First-principles data

CdC2O4 [P21/c]
functional: r²SCAN
cell volume per atom: 11.8 Å3/atom
lab value: volume = 11.66 Å³/atom (293 K, diffraction)

silver zinc phosphate (AgZnPO4) [P2_1], Va_O defect, site 2a at 0.23 0.17 0.68, in equilibrium with the phases into which the crystal would decompose
functional: r2SCAN with HSE06 band edges
remark: further charges may be stable
formation energy (charge +2, Fermi level at VBM): 0.23 eV
formation energy (charge +1, Fermi level at VBM): 1.89 eV
formation energy (charge 0, Fermi level at VBM): 3.20 eV

Sc4YO [Cmcm]
functional: r²SCAN
R at λ = 450 nm: 49 %
R at λ = 550 nm: 50 %
R at λ = 633 nm: 53 %
R at λ = 650 nm: 53 %

Gd2GeCl2 [P-3m1]
functional: r2SCAN+rVV10
highest spin moment in any atom-centred sphere: 7.03 μ_B

zinc monoxide (ZnO), Va_O–Va_O center
functional: HSE06
(2+/0) CTL above the VBM: 1.79 eV
(2+/0) CTL below the CBM: 0.74 eV

Rb4K2OTe2 [I4/mmm]
functional: r2SCAN+D3(BJ)-ATM
cell volume per atom: 35.4 Å3/atom

1L MoTe2 supported on Ta2Se
functional: r2SCAN+rVV10
ideal work of separation (unrelaxed): 0.356 J m-2
interfacial separation d_int: 3.50 Å
WF of the contact: 3.78 eV
change in vacuum level upon adsorption of the 2D material: 0.226 eV

Ru2MnY2 [Immm]
functional: r²SCAN
bulk modulus (K): 101 GPa

manganese diselenide (MnSe2) [R-3m]
functional: r2SCAN+rVV10
cell volume per atom: 21.5 Å3/atom
lab value: MnSe2 (Pa-3): volume = 22.02 Å³/atom (diffraction)

Zn3Pt2Ca2 [C2/m]
functional: r²SCAN
cell volume per atom: 19.6 Å3/atom

LaInSiSn [Pmmm]
functional: PET-OMAD-S (machine-learned potential)
ΔHf: -0.42 eV per atom

α-tellurium(IV) oxide [P4_12_12], Sb_Te defect
functional: the study of a defect (r2SCAN, against HSE06's band edges, with one trapped carrier's self-interaction removed)
formation energy of the defect with the Fermi level at mid-gap, under growth conditions that favour it: 0.54 eV

C12H6O2S2 [P21/c]
functional: r2SCAN+rVV10 shifted to the HSE06 gap
refractive index n (λ → ∞): 2.11
electronic dielectric constant: 4.44
index of refraction at 589 nm: 2.41
double refraction at long wavelengths: 0.916
birefringence at a wavelength of 589 nm: 1.505
threshold energy for direct absorption of 1 per micrometer: 2.56 eV

Mg4As2Te [Fd-3m], (100) surface plane
functional: r2SCAN+rVV10
surface energy: 0.78 J m-2

Al2MgGeN4 [I-42m]
functional: a hybrid's calculation of manganese's light (HSE06 ΔSCF on r2SCAN+U's structure, scaled to measurement)
emission energy Eem of Mn²⁺: 2.044 eV

Y4Bi3Se [Cmmm]
functional: r2SCAN+rVV10
mean imaginary part of the interband dielectric function from 800 to 2500 nm: 3.8